First-principles data

Mn6AlSi (#123) by r²SCAN => Bader partial charge averaged over Mn sites -0.01 e, Bader partial charge averaged over Al sites 0.80 e, Bader partial charge averaged over Si sites -0.75 e
stannite Cu2HgSnS4 by HSE => theoretical E_g 0.80 eV [measured: band gap 0.83 eV (powder, UV/Vis/NIR diffuse reflectance)]
silver(I) selenate (#70) by r²SCAN => heat of formation -0.54 eV atom⁻¹ [measured: formation enthalpy -0.58665 eV/atom (298 K)]
CuTa2O6 (Pmmm) by r2SCAN+U => theoretical E_g 1.79 eV [measured: CuTa2O6 (phase not stated): band gap 2.4 eV (approximate)]
AuZn2 (I4/mmm) by r²SCAN => spectral position of the reflectivity minimum 520 nm, reflectivity at the dip 59 %
LaYbO3 (Pnma) by N12 (remark: 4f levels left out) => theoretical E_g 3.82 eV
Sr2Ga2S5 (#61), (001) face, top layer S, then Sr by r²SCAN => theoretical band gap energy at the crystal face 2.96 eV
AlPOTeSe2 (P1) by DD-r2SCANH => theoretical E_g 2.70 eV
AgAu2 (Cmcm) by r²SCAN => N_4d(E_F) of Ag in states/(eV·Ag atom) 0.044, N_5d(E_F) of Au in states/(eV·Au atom) 0.074
interface between Hf3Si and Al2O3 by r2SCAN with HSE06 band edges (remark: a learned potential made the glass; doubtful) => p-type barrier height 4.68 eV
rhombohedral divanadium trioxide, hydrogen-on-oxygen substitution (H_O), 1 in 24 by HSE => density of states N(E) averaged over approximately E_F ± 0.4 eV 0.004 states/eV per atom, total spin magnetic moment of the cell 33 μB, highest spin moment of any atom 1.933 μB
PbMoF6 (#87) by GGA-PBEsol => average volume per atom 20.1 Å³/atom
cubic lutetium sesquioxide, zirconium-on-lutetium substitution (Zr_Lu), site 8a at 0 0 0 by r2SCAN with HSE06 band edges (remark: further charges may be stable) => charge-state transition level (+/0) referenced to the VBM 4.38 eV, charge-state transition level (+/0) under the CBM 0.98 eV
CoRu7 (#187) by r²SCAN => average linear thermal expansion coefficient at room temperature 7.2 ×10⁻⁶ K⁻¹, linear thermal expansivity α averaged over the range 300–1000 K 7.7 ×10⁻⁶ K⁻¹, direction-averaged linear thermal expansivity at room temperature from a full quasi-harmonic calculation 7.5 ×10⁻⁶ K⁻¹, thermal expansivity due to electrons 0.1 ×10⁻⁶ K⁻¹, Grüneisen parameter γ at room temperature 2.21, rate of pressure rise with temperature at constant volume at room temperature 6.6 MPa/K
BaCu6Te6S (P2) by r²SCAN => stiffness coefficient c46 -0.6 GPa
Bi2MoSbO8 (#65) by r2SCAN+U => Bader partial charge averaged over Bi sites 2.04 e, Bader partial charge averaged over Mo sites 2.64 e, Bader partial charge averaged over Sb sites 3.00 e, Bader partial charge averaged over O sites -1.22 e
ferroelectric orthorhombic hafnium(IV) oxide, lanthanum-on-hafnium substitution (La_Hf) by PBE0 (remark: the host may rearrange around La_Hf(+1); the host may rearrange around La_Hf(+2)) => charge-state transition level (2+/+) referenced to the VBM 0.76 eV
SrCaMgSbAs (#36), hydrogen at an interstitial site (H_i) by r2SCAN+rVV10 with HSE06 band edges => charge-state transition level (+/-) referenced to the VBM 0.55 eV, charge-state transition level (+/-) under the CBM 1.01 eV
Sr2YAlS5 (Cmc21), holes by HSE06 + spin-orbit coupling => Seebeck coefficient (1e+18 cm⁻³ doping, 300 K) 508 μV/K, Seebeck coefficient (1e+19 cm⁻³ doping, 300 K) 313 μV/K, Seebeck coefficient (1e+20 cm⁻³ doping, 300 K) 138 μV/K, Seebeck coefficient (1e+21 cm⁻³ doping, 300 K) 48 μV/K
galena (lead monosulfide) by r²SCAN => theoretical E_g (direct) 0.692 eV [measured: smallest direct gap 0.41 eV (rocksalt, 300 K)]
Cmcm Hf3AlN(021) on I-42d CuBS2(101) by r2SCAN+rVV10 => closest atomic contact across the interface 2.32 Å, interface dipole potential step ΔV 0.13 eV
orthorhombic EuScO3 by r²SCAN => E_VBM − E_VBM(opposite spin) 0.41 eV, spin splitting between the conduction band edges 3.88 eV
low-barium disilicate by r²SCAN => Ba a-axis RMS displacement at 298 K 0.085 Å, √⟨u_b²⟩ of Ba at 298 K 0.091 Å, u_rms of Ba along c at 298 K 0.104 Å, Si a-axis RMS displacement at 298 K 0.078 Å, √⟨u_b²⟩ of Si at 298 K 0.073 Å, u_rms of Si along c at 298 K 0.082 Å
carbon dioxide (#46) by HSE => theoretical minimum vertical gap between the valence and conduction bands 6.16 eV
CoPt (R-3m) by PET-OMat-S (machine-learned potential) => average volume per atom 13.6 Å³/atom [measured: CoPt (P4/mmm): volume 13.34 Å³/atom (diffraction)]
SrPd2Zn3 (#63) by r²SCAN => average volume per atom 19.0 Å³/atom
LaCo2Al10 (#63) by r²SCAN => average Bader volume of La 20.9 Å³, average Bader volume of Co 23.7 Å³, average Bader volume of Al 13.6 Å³
Mn3Pt (#115) by r²SCAN => ε″ (interband, 3 eV) 17, ε″ (interband, 5 eV) 8.6
Zr6CoNi (I4/mmm) by r²SCAN => plasma frequency ω_p 3.44 eV, Fermi velocity v_F (rms) 3.70 ×10⁵ m/s, ρ_0λ product 16.5 ×10⁻¹⁶ Ω m², lowest plasma frequency ω_p 2.82 eV, largest intraband plasma frequency 3.71 eV, figure of merit ρλ along the optimal transport axis 14.1 ×10⁻¹⁶ Ω m²
Sr2ScAg3Sn4 (#115) by r²SCAN => incompressibility 57 GPa
Ba2AuCuAs2 (P-6m2), (11-20) surface, 4.4 Å film by vdW-DF-C09 (remark: doubtful: it includes the strain energy of another functional's geometry) => surface energy 0.94 J/m²
Cs2NaMnH6 (#164), (11-20) face, 9.3 Å film by MACE-MPA-0 (machine-learned potential) => surface energy 0.21 J/m²